We ran r2SCAN on Cu$_{2}$SnTi (P4/mmm) and found that its bare Drude plasma energy is 2.86 eV, its lowest principal unscreened plasma frequency is 2.79 eV, its lowest plasmon energy ħω_pl is 15.25 eV, its fraction of incident sunlight absorbed by an opaque specimen is 47 %, its VLT (10 nm film) is 35 % and its hyperbolic bandwidth is 0.00 eV. We ran r²SCAN+rVV10 on AuBiCaSr (F$\bar{4}$3m) and found that its vibrational contribution to the free energy at 50 K is 13 meV per atom, its vibrational contribution to the free energy at 100 K is 3 meV per atom, its vibrational contribution to the free energy at 200 K is -33 meV per atom, its vibrational contribution to the free energy at 298 K is -81 meV per atom, its vibrational contribution to the free energy at 600 K is -272 meV per atom and its vibrational contribution to the free energy at 1000 K is -586 meV per atom. When Ag$_{3}$PS$_{4}$ (Pmn2$_{1}$) is calculated with r²SCAN with spin–orbit coupling, the spin-splitting energy ΔE (VB) is 1 meV, the spin-splitting parameter α of the valence band is 0.08 eV Å and the conduction band spin-splitting energy is 0.00 meV. When O$_{24}$P$_{6}$SnTa$_{3}$ (R3) is calculated with r2SCAN, the effective mass of electrons in the (001) plane is 3.3 m_0 and the electron m* (∥ c) is 3.7 m_0. We ran r2SCAN on CsO$_{4}$Rb$_{2}$V (Pmn2$_{1}$) and found that its energy above the convex hull is 45 meV per atom, its cohesive energy per atom is 4.58 eV per atom and its volumetric mass density is 3.75 g cm⁻³. When NNiPSr (P4/nmm) is calculated with r2SCAN, the interband imaginary permittivity ε″ at 0.5 eV is 15, the interband imaginary permittivity ε″ at 0.75 eV is 5.5, the interband imaginary permittivity ε″ at 1 eV is 2.6, the interband imaginary permittivity ε″ at 1.25 eV is 1.4, the interband imaginary permittivity ε″ at 1.5 eV is 0.92 and the interband imaginary permittivity ε″ at 2 eV is 1.9. We ran PBEsol+SOC on ClNU (P4/nmm) and found that its maximum spin magnetic moment on a single atom is 1.557 μB and its largest single-atom μ$_{orb}$ (magnitude) is 2.125 μB. When GeLa$_{2}$Ni$_{4}$P$_{3}$ (P$\bar{4}$m2) is calculated with r2SCAN, the phonon energy at 50% accumulation of the 77 K electrical resistivity is 9.7 meV. When ScTi2Pd8 (C2/m) is calculated with r2SCAN, the main component V$_{zz}$ of the EFG tensor at Sc is -1.19 ×10²¹ V/m², the electric field gradient asymmetry η at the scandium nucleus is 0.86, the Sc quadrupolar coupling magnitude is 6.33 MHz, the highest-frequency Sc NQR line is 1.25 MHz, the main component V$_{zz}$ of the EFG tensor at Ti is 0.60 ×10²¹ V/m² and the electric field gradient asymmetry η at the titanium nucleus is 0.95. We ran r2SCAN on CNZr$_{4}$ (I4$_{1}$md) and found that its reflectance at a wavelength of 450 nm is 38 %, its reflectance at a wavelength of 550 nm is 40 %, its reflectance at a wavelength of 633 nm is 44 % and its reflectance at a wavelength of 650 nm is 44 %. When Ge substituting for Sn in Sc4Au3Sn (R-3m) (1 in 4) is calculated with r²SCAN+SOC, the electronic density of states near the Fermi level (within about 0.4 eV) is 0.645 states/eV per atom. When rhombohedral boron subphosphide (01$\bar{1}$2) deposited on rhombohedral boron subarsenide (01$\bar{1}$2) is calculated with r²SCAN+rVV10 with HSE06 band edges, the valence band step from B$_{6}$As to B$_{6}$P is -0.0835 eV and the conduction band step from B$_{6}$As to B$_{6}$P is -0.272 eV. When CoGe (Pnma) (evaluated at temperature T = 300 K) is calculated with r2SCAN, the a-axis lattice thermal conductivity is 20 W/mK, the LTC along the b-axis is 15 W/mK and the LTC along the c-axis is 15 W/mK. When AlF$_{7}$MgNa$_{2}$ (Imma) is calculated with r²SCAN with spin–orbit coupling, the spin-splitting energy ΔE (VB) is 0.00 meV, the spin-splitting parameter α of the valence band is 0.00 eV Å, the conduction band spin-splitting energy is 0.00 meV and the conduction-band spin-splitting constant α is 0.00 eV Å. We ran r2SCAN on (Al$_{2}$O$_{3}$)$_{0.406}$(B$_{2}$O$_{3}$)$_{0.156}$(SiO$_{2}$)$_{0.25}$(ZrO$_{2}$)$_{0.188}$ glass (remark: a learned potential made the glass) and found that its static dielectric constant ε$_{0}$ is 7.969. When GdGaO3 (C2/m) is calculated with HISS, the ω$_{max}$(Γ) of the simulation cell is 750.6 cm⁻¹ and the maximum spin magnetic moment on a single atom is 6.912 μB. We ran r2SCAN on Au$_{5}$GaMg$_{4}$ (P4/mmm) and found that its shortest Au–Ga bond length is 2.81 Å and its shortest Mg–Au bond length is 2.82 Å. We ran optB86b-vdW on Bi$_{2}$NOSc$_{4}$Zr$_{2}$ (I4/mmm) and found that its cell volume per atom is 18.2 Å³ per atom. When zinc-blende InP (F$\bar{4}$3m) (under +5.4% shear between [001] and [110]) is calculated with Vashishta (force field) (remark: without LO-TO splitting), the top zone-centre optical mode is 324 cm⁻¹. As measured, unstrained InP (zincblende, F-43m) has a highest zone-centre phonon of 308.2 cm⁻¹ (4.2 K, quoted from earlier work). When Co$_{2}$CuNi$_{2}$ (I4/mmm) is calculated with r2SCAN, the volumetric mass density is 9.21 g cm⁻³, the cohesive energy per atom is 4.51 eV per atom and the DOS at E$_{F}$ is 0.699 per eV per atom. When Ga$_{2}$HfPt$_{9}$ (P4/mmm) is calculated with r2SCAN, the electric field gradient asymmetry η at the hafnium nucleus is 0.00, the main component V$_{zz}$ of the EFG tensor at Ga is 0.15 ×10²¹ V/m² and the electric field gradient asymmetry η at the gallium nucleus is 0.00. When Cl$_{6}$CrRh (C2) is calculated with r²SCAN with spin–orbit coupling, the orbital contribution to the Cr magnetic moment with spins oriented along [0.30 0 1] is -0.017 μB, the orbital contribution to the Rh magnetic moment with spins oriented along [0.30 0 1] is 0.006 μB, the μ$_{orb}$ of Cr (spins ∥ b) is -0.017 μB and the μ$_{orb}$ of Rh (spins ∥ b) is 0.000 μB. We ran r²SCAN+rVV10 shifted to the HSE06 gap on Br$_{6}$InMgRb (P$\bar{3}$1c) and found that its E$_{onset}$ (direct absorption, α = 1/μm) is 4.16 eV, its computed onset–gap separation (E$_{onset}$ − E$_{gap}$) is 0.05 eV, its E$_{onset}$ (direct absorption, α = 10/μm) is 4.42 eV, its optical absorption coefficient for vertical transitions at a wavelength of 589 nm is 0.00 per μm and its theoretical maximum power conversion efficiency of a 0.5 μm thick solar cell from direct absorption is 0.0 %. When BaO$_{4}$Y$_{2}$ (Pnma) is calculated with GW (G0W0@r²SCAN), the computed electronic band gap is 5.48 eV. When electrons in NaAlP2O7 (P21/c) is calculated with r²SCAN with spin–orbit coupling, the thermopower S with 1e+18 carriers/cm³ at 600 K is -495 μV/K, the thermopower S with 1e+19 carriers/cm³ at 600 K is -299 μV/K and the thermopower S with 1e+20 carriers/cm³ at 600 K is -124 μV/K. When Ir$_{2}$MnNi (I$\bar{4}$m2) is calculated with r2SCAN, the elastic modulus c$_{11}$ is 343 GPa, the elastic modulus c$_{12}$ is 223 GPa, the elastic modulus c$_{13}$ is 183 GPa, the elastic modulus c$_{33}$ is 419 GPa, the elastic modulus c$_{44}$ is 152 GPa and the elastic modulus c$_{66}$ is 186 GPa. When Au$_{4}$Sb (I4/m) is calculated with r2SCAN, the Fermi-level density of states is 0.26 per eV per atom. We ran r2SCAN on Be$_{4}$Ru (Cmcm) and found that its ΔE$_{f}$ is -0.29 eV per atom. We ran r2SCAN on YMoN3 (Ama2) and found that its r.m.s. amplitude of vibration of nitrogen parallel to the a axis at 298 K is 0.074 Å, its u$_{rms}$(N) along b at 298 K is 0.094 Å and its square root of the c-axis mean-square displacement (MSD) of N at 298 K is 0.086 Å. We ran HSE06 on P on S's site in anorpiment (As2S3) (P-1) (site 2i at 0.31 0.78 0.62) and found that its trap level E$_{t}$ − E$_{v}$ (+/0) is 1.06 eV, its trap depth E$_{c}$ − E$_{t}$ (+/0) is 1.58 eV, its trap level E$_{t}$ − E$_{v}$ (0/-) is 1.23 eV and its trap depth E$_{c}$ − E$_{t}$ (0/-) is 1.40 eV. When BaH$_{5}$Ir (Pna2$_{1}$) is calculated with r2SCAN, the energy above the convex hull is 0.0 meV per atom, the cohesive energy per atom is 3.56 eV per atom, the volumetric mass density is 6.87 g cm⁻³ and the energy of formation including the spin-orbit interaction is -0.584 eV per atom. We ran HSE06 on Ag$_{2}$EuF$_{2}$S$_{2}$Sr (P4mm) and found that its computed electronic band gap is 1.03 eV.